r2SCANh predicts that α-copper(II) orthovanadate [P-1] has a r²SCANh bandgap E_g of 2.51 eV and an E_g,dir − E_g (r2SCANh) of 0.01 eV. In experiments on it, the band gap is 2.18 eV (powder, diffuse reflectance).
r2SCANh predicts that monoclinic CuNi3Fe5Cr3O16 [Cm] has a r²SCANh bandgap E_g of 2.20 eV and an E_g,dir − E_g (r2SCANh) of 0.04 eV.